First-principles data

Q: What does LDA give for zircon lutetium vanadate?
A: The atomic volume is 12.2 A^3/atom.
In the lab, it shows a volume of 12.80 Å³/atom (298 K, diffraction).